Computed values

[r²SCAN] Ru2FeV3 in Cmmm: electrons per atom (filled shells, V 3d) = 3.8, band centre from the Fermi level (filled shells, V 3d) = -2.53 eV, electrons per atom (filled shells, Fe 3d) = 6.7, band centre from the Fermi level (filled shells, Fe 3d) = -2.59 eV, electrons per atom (filled shells, Ru 4d) = 7.3, band centre from the Fermi level (filled shells, Ru 4d) = -3.60 eV
[r²SCAN] Pt2Sn3 in P63/mmc: volume = 22 Å³ per atom [measured: volume = 21.08 Å³/atom (diffraction)]
[r²SCAN] Sn6Mn6Dy in P6/mmm: shear modulus = 49.6 GPa, Young's modulus = 119 GPa, Poisson ratio = 0.19, density = 7.97 g/cm³, hydrostatic bulk modulus = 63.5 GPa, universal anisotropy index = 0.11
[r²SCAN] Ba4CaCu3O9 in Pm-3n: interband ε2 (3 eV) = 1.7, interband ε2 (5 eV) = 2.1
[r²SCAN] ZnHf4PN2 in P-6m2: wavelength (dip in reflectance) = 400 nm, reflectance (dip in reflectance) = 43 %
[r2SCAN+U and HSE06] GaFeLa2O6 in P21/c: electronic permittivity = 4.74, ionic permittivity = 24.5, refractive index = 2.18, birefringence = 0.033, reflectance below the gap = 0.137, electronic polarisability = 16.0 Å³ per formula unit
[r2SCAN+U] CrMg2Na4SiO8 in P1: calculated least direct gap = 2.37 eV
[HSE] akermanite MgCa2Si2O7, Cu-on-Mg substitution (CuMg), 1 out of 4: lattice constant a = 7.862 Å, lattice constant c = 4.990 Å, mean distance from the doped site to its 4 nearest neighbours = 1.908 Å, change in volume per atom = 0.384 %
[r2SCAN+rVV10] Ca3Pd2Sb4 in C2/m, 121Sb Mössbauer spectrum: mean isomer shift against InSb = 0.04 mm/s
[r²SCAN] Hf2ScYP4 in P2/m: electrons per atom (filled shells, Y 4d) = 2.2, electrons per atom (filled shells, Sc 3d) = 1.8, band centre from the Fermi level (filled shells, Sc 3d) = -3.16 eV, electrons per atom (filled shells, Hf 5d) = 3.0, electrons per atom (filled shells, P 3p) = 3.9, band centre from the Fermi level (filled shells, P 3p) = -3.78 eV
[r2SCAN shifted to the HSE06 gap] Y3O3S in R-3: refractive index at 589 nm (across c) = 3.08, refractive index at 589 nm (along c) = 3.10
[GGA-PBEsol] Nb2SSi in P63/mmc: elastic constant C33 = 256.0 GPa, elastic constant C44 = 151.1 GPa, Poisson's ratio (Hill average) = 0.322, longitudinal speed of sound in a polycrystal = 6.487 km/s, transverse speed of sound in a polycrystal = 3.325 km/s, elastic Debye temperature = 441.9 K
[LDA] C22H14N2 in P21/c, at 4 gigapascals: mean electron effective mass = 1.18 electron masses
[r²SCAN] InCd2Ca3 in Cmmm: width of hyperbolic range = 0.00 eV, mean interband ε2 from 800 to 2500 nm = 12
[r²SCAN] CuPt3Sc4 in Pm: states at the Fermi level = 0.59 per eV per atom
[r²SCAN] SnTa2Se4 in Imm2, biaxially strained by +2.4% in the (100) plane: longest distance from Sn to its first shell of neighbours = 3.432 Å, strain normal to the (100) plane = -0.698 %